First-principles data

crystal & space group & case & functional & remark & result & lab value \\
\hline
rhombohedral Au4CuMgZn2 & R-3m, no. 166 & - & r2SCAN meta-GGA & - & lightness (L*) 85; CIELAB a* 11; CIE b* -2; C* 11 & - \\
amorphous Ta2O5 & - & interstitial N, mean over sites & HSE06 hybrid DFT & this method missed its lab check; a learned potential made the glass & vertical charge transition level above the VBM, charge -1 to 0 1.16 eV; vertical (Franck–Condon) -1 → 0 transition level below the CBM 3.73 eV; vertical charge transition level above the VBM, charge -2 to -1 0.67 eV; vertical (Franck–Condon) -2 → -1 transition level below the CBM 4.22 eV; vertical charge transition level above the VBM, charge -2 to -3 4.05 eV; vertical (Franck–Condon) -2 → -3 transition level below the CBM 0.83 eV & - \\
rhombohedral Al5As4B2Sb3 & R3m, no. 160 & - & N12 & - & min. optical phonon freq. at Γ (imag. as negative) 36.57 1/cm & - \\
triclinic C8H24Ge2InP & P-1, no. 2 & - & r²SCAN+rVV10 & - & electron DOS mass mde 0.51 m0; effective conduction band density of states (300 K) 9.2e+18 cm⁻³; gap to the next-higher conduction band 0.29 eV; effective mass (holes) 17 m0; hole density-of-states effective mass 9.6 m0; NV (300 K) 7.4e+20 cm⁻³ & - \\
monoclinic Pt6Si5(001) slab & P2_1/m, no. 11 & terminated by Pt over PtSi & r2SCAN meta-GGA & - & scalar surface stress ½ Tr f (positive if tensile) 1.6 N/m & - \\
Fr2TlBr4 & I4/mmm & - & r²SCAN+rVV10 & - & DOS at EF with SOC 0.13 per eV per atom & - \\
orthorhombic AlCCo2La2 & Immm, no. 71 & - & r2SCAN meta-GGA & - & Co–C nearest-neighbor distance 1.77 Å; Co–Al nearest-neighbor distance 2.45 Å; La–C nearest-neighbor distance 2.72 Å & - \\
CrN & P63/mmc & - & r2SCAN meta-GGA & - & fractional change in magnetic moment per fractional change in volume 1.05; bulk modulus (K) 248 GPa & CrN (Pnma): bulk modulus 243 GPa (zero-pressure modulus from compression) \\
trigonal AsIn3Sb2 & P-3m1, no. 164 & - & PET-MAD-S 1.6 (machine-learned potential) & - & formation enthalpy -0.07 eV atom⁻¹ & - \\
β-Mg24Y5 & - & - & r2SCAN meta-GGA & - & compression modulus 42 GPa & - \\
La2Ir & P42/mnm & - & r2SCAN meta-GGA & - & average QTAIM charge of La 1.15 e; average QTAIM charge of Ir -2.30 e & - \\
cubic CaYZn2 & Fm-3m, no. 225 & - & r²SCAN+SOC & - & DOS within ~0.2 eV of EF 0.572 states/eV per atom; ⟨vF⟩ 5.521 10⁵ m/s & - \\
triclinic CoF12O4S2Sb2 & P-1, no. 2 & - & r²SCAN+U+rVV10 & - & depth of the other spin channel's band edge below the valence band maximum 0.07 eV; onset of opposite-spin states above the bottom of the conduction band 0.01 eV & - \\
hexagonal CuScO2 (11-20) grown on tetragonal AlGaAs2 (001) [zincblende (100)] & - & - & r²SCAN+rVV10 & - & shortest interfacial contact distance 1.94 Å & - \\
Cu3Te2 & R32 & on the lattice of Pd3Te2 & HSE06 hybrid DFT & - & theoretical band-gap energy 0.00 eV & - \\
trigonal CrMoW(11-20) slab & P3m1, no. 156 & 6.5 Å thick film & PET-OMat-S (machine-learned potential) & - & γ_surf 3.04 J/m² & - \\